Calculated properties

With r2SCAN+rVV10 with HSE06 band edges, we obtain for the Mg(Sc) defect in rubidium terbium scandium telluride (Rb₂TbScTe₄) (P2/m, #10) (growth conditions most conducive to defect formation) (remark: further charges may be stable) a formation energy at the VBM for charge state 0 of 0.95 eV and a formation energy at the VBM for charge state -1 of 1.01 eV. With r2SCAN+rVV10 with HSE06 band edges, we obtain for Nb₂CS₂/WSe₂ monolayer (remark: this method failed a lab check: a barrier's change between two contacts, against spectra) an n-type barrier height of 1.84 eV and a p-type barrier height of -0.0909 eV. Calculations on titanium tantalum nitride (TiTaN) (P4/mmm, #123) with r²SCAN yield an interband ε_2 at 3 eV of 19 and an interband ε_2 at 5 eV of 10. Calculations on mercury zinc telluride (HgZnTe₂) (Pmn2₁, #31) with r2SCAN+rVV10 yield a Zn-site V_zz of -0.61 ×10²¹ V/m², an asymmetry parameter η of the Zn EFG tensor of 0.75, a size of the Zn NMR quadrupolar coupling C_Q of 1.81 MHz and a highest zero-field quadrupole resonance frequency of the Zn nuclei of 0.498 MHz. With LDA, we obtain for chromium(III) phosphide(100) surface (I4₁md, #109) (9.0 Å slab) (remark: doubtful: it includes the strain energy of another functional's geometry) a surface energy σ of 3.03 J m-2. Calculations on Mn6O11F (C2) with r2SCAN+U yield a F-site V_zz of -11.4 ×10²¹ V/m² and an asymmetry parameter η of the F EFG tensor of 0.41. Calculations on thulium palladium arsenide (TmPdAs) (Pnma, #62) with r2SCAN + spin-orbit coupling (remark: The undoped crystal's own electrons and holes change the coefficient by 10 μV/K or more up to 10¹⁹ per cm³ at 300 K, up to 10²⁰ at 600 K and up to 10²⁰ at 900 K, and the second set's often at heavier doping and lower temperature too. Those values, of which some even have their sign reversed, hang on the gap, and on giving electrons and holes the same relaxation time. r2SCAN usually makes a gap too narrow. In the DFT code and without spin-orbit coupling, HSE06 gives these bands no gap) yield an a-axis electrical conductivity per relaxation time σ/τ of the undoped material at room temperature of 0.57 ×10¹⁸ per Ω m s, an a-axis electrical conductivity per relaxation time σ/τ of the undoped material at 600 K of 2.1 ×10¹⁸ per Ω m s, an a-axis electrical conductivity per relaxation time σ/τ of the undoped material at 900 K of 3.9 ×10¹⁸ per Ω m s, a ratio of b-axis electrical conductivity to relaxation time at room temperature without doping of 5.1 ×10¹⁸ per Ω m s, a ratio of b-axis electrical conductivity to relaxation time at 600 K without doping of 15 ×10¹⁸ per Ω m s and a ratio of b-axis electrical conductivity to relaxation time at 900 K without doping of 24 ×10¹⁸ per Ω m s. With r²SCAN, we obtain for niobium molybdenum nitride (Nb₂Mo₃N₅) (P-6m2, #187) a density of states within about 0.2 eV of the Fermi energy of 0.418 states/eV per atom. With r2SCAN+rVV10, we obtain for thallium manganese protactinium sulfide (Tl₂MnPa₂S₆) (C2/m, #12) a Mn local moment of 4.38 μ_B and a Pa local moment of -0.86 μ_B. Calculations on Sc5C (R-3m) with r²SCAN yield a volume per atom of 21.7 Å3/atom. Calculations on I-42d AgInSe2(101) on C2/m CuNbO3(110) with r2SCAN+rVV10 with HSE06 band edges yield a ΔE_v (AgInSe₂ relative to CuNbO₃) of 0.85 eV and a ΔE_c (AgInSe₂ relative to CuNbO₃) of -0.51 eV. With r²SCAN, we obtain for CrPd₆Bi intermetallic (P4/mmm, #123) a free-carrier plasma frequency of 2.94 eV, a r.m.s. Fermi speed of 2.55 ×10⁵ m/s, a ρ·λ of 17.1 ×10⁻¹⁶ Ω m², a smallest principal plasma frequency of 2.69 eV, a largest principal value of ω_p of 3.38 eV and a resistivity–mean free path product along the best axis of 13.1 ×10⁻¹⁶ Ω m². Calculations on C₉H₉N₅O₃ (Cc, #9) with HSE06 yield a calculated band-gap energy of 3.61 eV. Calculations on LaBiZnFeO₆ (Pc, #7) with r2SCAN+U yield a C44 of 27.0 GPa, a C55 of 52.2 GPa, a C66 of 54.6 GPa, a C15 of -3.6 GPa, a C25 of 0.0 GPa and a C35 of 15.1 GPa. With r²SCAN, we obtain for TiBe₃ intermetallic (R-3m, #166) an average volume of titanium atoms by Bader partitioning of 11.1 Å³ and an average volume of beryllium atoms by Bader partitioning of 9.9 Å³. With PBEsol, we obtain for CsCl-type lead monotelluride a volume per atom of 29.8 Å3/atom. In the lab, PbTe (Fm-3m) shows a volume of 33.36 Å³/atom (120 K, diffraction). Calculations on Ba₂SrAu intermetallic (Cmcm, #63) with r²SCAN yield a nearest-neighbour bond length d(Sr–Au) of 3.16 Å and a nearest-neighbour bond length d(Ba–Au) of 3.39 Å. With r2SCAN+U+rVV10, we obtain for sodium iron chloride (Na₃Fe₂Cl₈) (C2/m, #12) (remark: has imaginary modes) a lowest phonon frequency ω_min (imaginary shown as negative) of -144 cm⁻¹. Calculations on interstitial H in La3ONS2 (C2/m) with r2SCAN with HSE06 band edges yield a (+1/−1) transition level above the valence band of 2.28 eV and a (+1/−1) transition level below the conduction band of 0.65 eV. With r²SCAN, we obtain for strontium gold scandium sulfide (SrAuScS₃) (P2₁/m, #11) (at a temperature of 300 K) a phonon frequency below which 50% of the heat is carried of 54 cm⁻¹ and a phonon frequency below which 90% of the heat is carried of 176 cm⁻¹. With r2SCAN+rVV10, we obtain for MgCu2-type ZrW₂(100) covered by A15 Nb₃Au(100) an interfacial work of separation of 6.39 J m-2, a d_min (film–substrate) of 2.75 Å and a ΔΦ (Nb₃Au relative to ZrW₂) of -0.19 eV. With OFR2, we obtain for rock-salt strontium monoselenide (Fm-3m, #225) a rigidity modulus μ of the isotropic aggregate of 30.5 GPa, a polycrystalline elastic modulus E of 75.3 GPa, a polycrystalline Poisson's ratio ν of 0.237, a C11 of 110 GPa, a C12 of 16.4 GPa and a C13 of 16.4 GPa. With r2SCAN+rVV10 shifted to the HSE06 gap, we obtain for sodium lithium aluminum antimonide (Na₂LiAlSb₂) (Ibam, #72) a refractive index n_a at 589 nm of 3.67, a RI at 589 nm (along b) of 3.40 and a n_c(589 nm) of 3.81. Calculations on the S(N) defect in thorium nitride iodide (P4/nmm, #129) (growth conditions most conducive to defect formation) with r2SCAN+rVV10 with HSE06 band edges (remark: further charges may be stable) yield a formation energy at the VBM for charge state +1 of -0.94 eV and a formation energy at the VBM for charge state 0 of 2.73 eV.